Reported measurements

compound, source, conventional cell volume
"PdCoO2 (3R delafossite, R-3m, hexagonal axes, 12 atoms per cell, powder X-ray diffraction)", measured, "123.1 Å³, or 10.26 Å³ per atom"
"RbEuAsS3 (P21/c, 24 atoms per cell, 100 K, diffraction)", measured, "634 Å³, or 26.42 Å³ per atom"
"CaO (lime, rock-salt, Fm-3m, 8 atoms per cell)", measured, "111.1 Å³, or 13.88 Å³ per atom"
"ZrMn1.5Ni0.5 (alloy, C14, P63/mmc, 12 atoms per cell, X-ray diffraction)", measured, "177 Å³, or 14.75 Å³ per atom"
"CoCr2O4 (cubic spinel, Fd-3m, 56 atoms per cell, ceramic, X-ray diffraction)", measured, "577.6 Å³, or 10.31 Å³ per atom"
"NdS2 (P4/nmm, 6 atoms per cell, diffraction)", measured, "129.9 Å³, or 21.65 Å³ per atom"
"KAu(CN)2 (R-3, hexagonal axes, Z = 9)", measured, "1217 Å³, or 22.54 Å³ per atom"
"Mn2Sc (MgZn2 type (C14), P63/mmc, 12 atoms per cell)", measured, "179.5 Å³, or 14.95 Å³ per atom"